First-principles data

crystal & symmetry & case & functional & remark & result & experiment \\
\hline
monoclinic VP2 & C2/m & - & r2SCAN+rVV10 & - & ρ_calc 4.62 g/cc; signed distance to the hull of all other phases (positive above) -21 meV atom⁻¹; atomisation energy per atom 4.70 eV atom⁻¹; electronic density of states at the Fermi level N(E_F) 0.11 per eV per atom & density = 4.557 g/cm³ (X-ray) \\
Nd3Cu4Si4 & Immm & - & r2SCAN & 4f moments left out & magnetic moment per atom 0.00 μ_B/atom & - \\
rhombohedral Rb4Hf3O8 & R-3m & - & r2SCAN & - & atomic volume 16.1 Å³ per atom & - \\
WMoSSe3 & P3m1 & neutral Se-on-W antisite, 24-atom cell, from the pure elements & LDA & doubtful: it includes the strain energy of another functional's geometry & energy of formation 4.94 eV & - \\
tetragonal CrO & P42/mmc & - & HSE06 & - & largest atom-resolved magnetic moment 2.89 Bohr magnetons; μ_0M 0.00 T & - \\
rhombohedral Nd2O3 & R-3c & - & HSE06 & 4f levels left out & calculated E_g 5.26 eV & Nd2O3 (P-3m1): band gap = 4.4 eV (optical measurement) \\
GaN & - & -3% biaxial strain in the (0001) plane & GW (G0W0 from PBEsol) & - & calculated direct gap E_g,dir 3.259 eV & unstrained GaN (wurtzite, P63mc): band gap = 3.44 eV (300 K) \\
cubic Cs2RbSbO3 & P213 & - & r2SCAN & - & calculated E_g 3.60 eV & - \\